First-principles data

At the HSE06+SOC level, p-type conduction in In₂SnS (I4̄2d, no. 122) shows a thermopower at 300 K for a doping level of 1e+18 cm⁻³ of 547 μV K⁻¹, a thermopower at 300 K for a doping level of 1e+19 cm⁻³ of 373 μV K⁻¹, a thermopower at 300 K for a doping level of 1e+20 cm⁻³ of 188 μV K⁻¹ and a thermopower at 300 K for a doping level of 1e+21 cm⁻³ of 73 μV K⁻¹.

At the r2SCAN+U level, RbNa2PuI6 (R3) shows a saturation magnetisation μ_0M_s of 0.13 T.

According to r2SCAN+SOC, ordered Cs₀.₅Rb₁.₅KSb (P3m1, no. 156) has a spin splitting ΔEVB of 83 meV and a spin splitting ΔCB of 0.00 meV.

According to r²SCAN, Fe2Co5Ni (I4/mmm) has a reflectance at 450 nm of 55 %, a reflectance at 550 nm of 62 %, a reflectance at 633 nm of 64 % and a reflectance at 650 nm of 64 %.

Experiment gives unstrained TaB (Cmcm) a band gap of 0 eV (a metal, no gap). According to HSE03, CrB-type TaB ([100]–[010] shear strain: +3%) has a calculated bandgap energy of 0.00 eV.

According to r2SCAN+rVV10 with HSE06 band edges, the perovskite LaLuO₃(100)/cubic GaAs(110) interface has a valence band offset ΔEv (positive if lower in GaAs) of -2.73 eV and a conduction band offset ΔEc (positive if lower in GaAs) of 2.52 eV.

At the r²SCAN level, Zr₆NiSn₂H₁₀ (P6̄2c, no. 190) (remark: metallic, and in good metals electrons carry most of the heat) shows a B/G of 2.28, a longitudinal speed of sound of 5.48 km s⁻¹, a shear-wave speed cs of 2.88 km s⁻¹, an average sound speed v_avg of 3.22 km s⁻¹, a Debye characteristic temperature of 431 K and an amorphous limit of the lattice thermal conductivity of 1.3 W/(m·K).

According to r2SCAN+rVV10, Y₄BiTe₃ (Cmmm, no. 65) has an absorption cross section per unit volume of a small sphere in water from 400 to 700 nm of 14 μm²/μm³ and an absorption cross section per unit volume of a small sphere in water from 700 to 1350 nm of 23 μm²/μm³.

According to r²SCAN, FePd₆Pt₃ (P2₁/m, no. 11) has a magnetization M of 0.62 μB/atom.

As measured, KNbO3 (Amm2) has a formation enthalpy of -1336 kJ/mol (orthorhombic perovskite, powder, 298 K, oxide melt solution calorimetry with thermochemical cycle). According to r²SCAN, KNbO3 (Amm2) has a ΔEf of -2.78 eV per atom.

At the r2SCAN+rVV10 level, NbCl₅ (P2₁/c, no. 14) shows a hole effective mass along a direction 5° from [101̄] of 3.9 m_0, a hole eff. mass (b direction) of 8.6 m_0 and a hole effective mass along a direction 21° from [101] of 12 m_0.

At the r2SCAN+SOC level, SrSnSe₂ (Cm, no. 8) (remark: The undoped crystal's own electrons and holes change the coefficient by 10 μV/K or more up to 10¹⁸ per cm³ at 600 K and up to 10¹⁹ at 900 K, and the second set's often at heavier doping and lower temperature too. Those values hang on the gap, and on giving electrons and holes the same relaxation time. r2SCAN usually makes a gap too narrow. HSE06 gives these bands a gap of 0.62 eV) shows an intrinsic thermopower along the most conductive direction at 300 K of -136 μV K⁻¹, an intrinsic thermopower along the most conductive direction at 600 K of -74 μV K⁻¹, an intrinsic thermopower along the most conductive direction at 900 K of -52 μV K⁻¹, a Seebeck coefficient α without doping (second most conductive axis, T = 300 K) of 118 μV K⁻¹, a Seebeck coefficient α without doping (second most conductive axis, T = 600 K) of -3 μV K⁻¹ and a Seebeck coefficient α without doping (second most conductive axis, T = 900 K) of -30 μV K⁻¹.

At the r2SCAN with HSE06 band edges level, Pb on Bi's site in BiScO3 (R3c) (in the growth that favours it most) shows a formation energy (charge +1, Fermi level at VBM) of -0.38 eV, a formation energy (charge 0, Fermi level at VBM) of 1.04 eV and a formation energy (charge -1, Fermi level at VBM) of 2.06 eV.

According to v2-sregTM, HfPtVS₆ (P3̄1m, no. 162) has a magnetization M of 0.11 μB/atom.

At the r2SCAN+rVV10 level, C₃H₇NO (P1̄, no. 2) shows a calculated direct band gap of 4.74 eV.

According to r2SCAN+SOC, W2SeS3 (Pm) (remark: The undoped crystal's own electrons and holes change the coefficient by 10 μV/K or more up to 10¹⁸ per cm³ at 900 K, and the second set's often at heavier doping and lower temperature too. Those values hang on the gap, and on giving electrons and holes the same relaxation time. r2SCAN usually makes a gap too narrow. HSE06 gives these bands a gap of 1.39 eV) has a σ/τ (undoped, best-conducting axis, 600 K) of 0.00029 ×10¹⁸ per Ω m s, a σ/τ (undoped, best-conducting axis, 900 K) of 0.016 ×10¹⁸ per Ω m s, a σ/τ (no doping, second principal direction, T = 600 K) of 0.00029 ×10¹⁸ per Ω m s, a σ/τ (no doping, second principal direction, T = 900 K) of 0.016 ×10¹⁸ per Ω m s, a σ3/τ (undoped, 600 K) of 0.00024 ×10¹⁸ per Ω m s and a σ3/τ (undoped, 900 K) of 0.012 ×10¹⁸ per Ω m s.

According to r2SCAN with HSE06 band edges, substitutional Mg on the Al site (Mg_Al) in ordered Ga₀.₅Al₁.₅O₃ (P1̄, no. 2) (on the 2i (0.32, 0.08, 0.68) site) (remark: further charges may be stable) has an unpaired electron number in the q = 0 state of 1 and an unpaired electron number in the q = -1 state of 0.00.

At the r²SCAN level, AgCu3S2 (R-3m) shows a calculated density of 6.314 g/cc, a mean nearest-neighbour distance of 2.385 Å, an a-axis length of 3.849 Å, a lattice constant c of 22.31 Å and a ⟨dNN⟩ (Ag site, 8-fold coordination) of 2.866 Å.

Experimentally, MnCo2Ge (Fm-3m) has a saturation moment per atom of 1.272 μB (polycrystal, saturation magnetisation from M-H loops at 5 K). At the LDA level, full-Heusler MnCo₂Ge shows a magnetization M of 1.25 μB/atom.

According to HSE06, Fr3Pu2Cl8 (P-1) has a calculated bandgap energy of 0.58 eV.

According to r2SCAN+rVV10, Bi₄MgS₇ (Cm, no. 8) has a conduction-band density-of-states effective mass of 0.52 m_0, an effective density of states for electrons at T = 300 K of 9.4e+18 cm⁻³, an energy of the next conduction band above the lowest one of 0.16 eV, an effective mass (holes) of 0.56 m_0, a density-of-states mass md* for holes of 0.93 m_0 and a Nv at 300 K of 2.3e+19 cm⁻³.

At the r²SCAN level, Y₃CoAlS₇ (P6₃, no. 173) shows a magnetization M of 0.00 μB/atom.

At the LDA level, MgZrZn₂ (P4/mmm, no. 123) shows a N(E) within ~0.2 eV of EF of 0.530 states/eV per atom and a mean Fermi velocity ⟨vF⟩ of 5.035 10⁵ m/s.

At the Boltzmann equation in r2SCAN+U level, Cu₅O₂(AsO₄)₂ (P1̄, no. 2) (temperature: 300) shows a mode-averaged phonon linewidth normalized by frequency at 300 K in r2SCAN with a Hubbard U correction of 4.1 % and a wave-like tunneling fraction of the lattice thermal conductivity at 300 K from the Boltzmann transport equation with r2SCAN+U of 18.00 %.